Simulation summary

crystal & symmetry & system & experimental value & method & remark & result \\
\hline
Bi$_{2}$CdMnO$_{6}$ & R3, no. 146 & - & - & r2SCAN+rVV10 & - & bulk modulus K 129 GPa \\
cubic calcium fluoride & - & under uniaxial strain of +1% in the [001] direction & unstrained CaF2 (Fm-3m): thermal conductivity = 9.2 W/(m K) (295 K), thermal conductivity = 9.71 W/(m K) (298 K); unstrained CaF2 (fluorite, Fm-3m): thermal conductivity = 9.71 W/(m K) & DFT-PBEsol & - & min. optical phonon freq. at Γ (imag. as negative) 250.2 cm⁻¹; Tr(κ$_{L}$)/3 at 300 K 8.999 W/m·K; phonon thermal conductivity perpendicular to the c-axis at 300 K 8.923 W/m·K; lattice contribution to the c-axis thermal conductivity at 300 K 9.152 W/m·K; average lattice thermal conductivity of the isotopically pure crystal at 300 K 9.041 W/m·K \\
Ni$_{7}$V$_{2}$O$_{11}$ & P-1, no. 2 & - & - & r2SCAN+U & - & magnetic moment 0.0 μB per atom \\
Bi$_{2}$Cd$_{3}$O$_{6}$ & P-1, no. 2 & - & - & DFT-r2SCAN & - & mean atomic volume 16 Å3/atom \\
L10 NiFe & - & (001) in-plane biaxial strain of -1.5% & - & DFT-PBEsol & - & strain component in the direction normal to (001) 1.434 % \\
ZrWN & P3m1, no. 156 & - & - & WC & - & ΔH$_{f}$ -0.8 eV/atom \\
WMoN$_{2}$ & P-3m1, no. 164 & - & - & PW91 & doubtful: it includes the strain energy of another functional's geometry & ΔH$_{f}$ -0.3 eV/atom \\
CsLiCl$_{2}$ & P4/nmm, no. 129 & - & - & DFT-HSE06 & - & calculated smallest direct gap 6.86 eV \\